Hf3Se2 [I4/mmm, No. 139] by r²SCAN+D3(BJ) -> volume per atom 21 A^3/atom
NiGe [P4/nmm], -4.5% biaxial strain in the (110) plane by PET-MAD-S 1.6 (machine-learned potential) -> volume per atom 12 A^3/atom [observed: unstrained NiGe (Pnma): volume 13.40 Å³/atom (diffraction)]
RhCu5Ir3 [Imm2, No. 44] by DFT (PBEsol) -> volume per atom 13 A^3/atom
Sc3Cu2Al4 [C2/m] by r2SCAN meta-GGA -> volume per atom 17 A^3/atom
Ni2Co3Pd [P-6m2], -1.5% biaxial strain in the (11-20) plane by EAM (force field) -> volume per atom 12 A^3/atom
D022-MgAl3 by DFT-LDA -> volume per atom 17 A^3/atom
Y2AuC [P63/mmc, No. 194] by r2SCAN meta-GGA -> volume per atom 21 A^3/atom
TiPt5P [P4/mmm] by optB88-vdW -> volume per atom 16 A^3/atom
SrMg2Cd3 [P6/mmm, No. 191] by r2SCAN meta-GGA -> volume per atom 25 A^3/atom
Ca3Fe2Mo2O12 [P1] by r²SCAN+U -> volume per atom 12 A^3/atom
Be3ZnSe4 [P-43m, No. 215], at 2.5 GPa by r2SCAN meta-GGA -> volume per atom 18 A^3/atom
oP10-CrB4 by r2SCAN meta-GGA -> volume per atom 7 A^3/atom [observed: CrB4 (Immm): volume 7.45 Å³/atom (diffraction)]
Y4C2TeS [P-6m2, No. 187] by r2SCAN meta-GGA -> volume per atom 21 A^3/atom
YCo2B2 [I4/mmm] by PET-OMat-S (machine-learned potential) -> volume per atom 12 A^3/atom [observed: volume 11.84 Å³/atom (diffraction)]
Pd4Ag2Au [Immm, No. 71] by HSE06 hybrid DFT -> volume per atom 16 A^3/atom
InScGe2O7 [C2, No. 5], C2 order with 100% unlike pairs by r2SCAN meta-GGA -> volume per atom 13 A^3/atom